Crystal	Space group	System	experiment	Functional	Volume [Å³/atom]
Mn$_2$AlB$_2$ MAB phase	-	+3% biaxial strain in the (001) plane	unstrained Mn2AlB2 (Cmmm): volume = 9.35 Å³/atom (diffraction)	r2SCAN	9.3
BaZnGe	P4/nmm	-	BaZnGe (P63/mmc): volume = 27.68 Å³/atom (diffraction)	SG4	25.4
Cd2ZnPuO6	R3	-	-	r2SCAN	12.7
Sc$_2$MnGa$_3$	Fmmm	-	-	r2SCAN	17.5
LiAcVN$_3$	Cmcm	-	-	r2SCAN	12.3
ZrO(SO$_4$)	Pnma	-	-	r2SCAN	16.1
HgWF$_6$	R$\bar{3}$m	-	-	r2SCAN	19.7
Ta$_2$Ti$_2$WRu$_3$	P4mm	2 + 2 superlattice	-	PET-MAD-S 1.6 (machine-learned potential)	15.6